Calculated properties

[r²SCAN] Sr4AuZn3 (Pmm2): volume per atom = 31 Å³ per atom
[r²SCAN] CsK2(CO3)2 (C2/m): volume per atom = 18 Å³ per atom
[r²SCAN] La3NbPd12 (P4/mmm): volume per atom = 18 Å³ per atom
[r²SCAN] PdNiCl6 (R-3) (remark: not the ground state): volume per atom = 21 Å³ per atom
[mBEEF] ordered Mg0.5Cd0.5Al2O4 (F-43m): volume per atom = 10 Å³ per atom
[r²SCAN] V2FePt6 (P-62m): volume per atom = 15 Å³ per atom
[r²SCAN] CaCu (Pnma): volume per atom = 24 Å³ per atom
[GFN1-xTB (tight binding)] SnSi2Ge3 (I-4m2), -1% uniaxial strain along [001]: volume per atom = 24 Å³ per atom
[r²SCAN] ordered Si0.5Ge0.5 (I213): volume per atom = 20 Å³ per atom
[r2SCAN+rVV10] TiMo4In (F-43m): volume per atom = 17 Å³ per atom
[r²SCAN] ordered In0.8Ga0.2P0.8Sb0.2 (Imm2): volume per atom = 26 Å³ per atom
[r2SCAN+rVV10] HgTi2Se4 (C2/m): volume per atom = 27 Å³ per atom
[LAK] Ta2PtPd (Cmmm), +1% biaxial strain in the (001) plane: volume per atom = 17 Å³ per atom
[HSE06+D3] SnH3Cl (Cmc21), at 4 GPa: volume per atom = 15 Å³ per atom
[HSE06] MoN (Pnma): volume per atom = 10 Å³ per atom; vs experimental value: MoN (P63mc): volume 10.01 Å³/atom (diffraction)
[r²SCAN] rock-salt SrTe: volume per atom = 38 Å³ per atom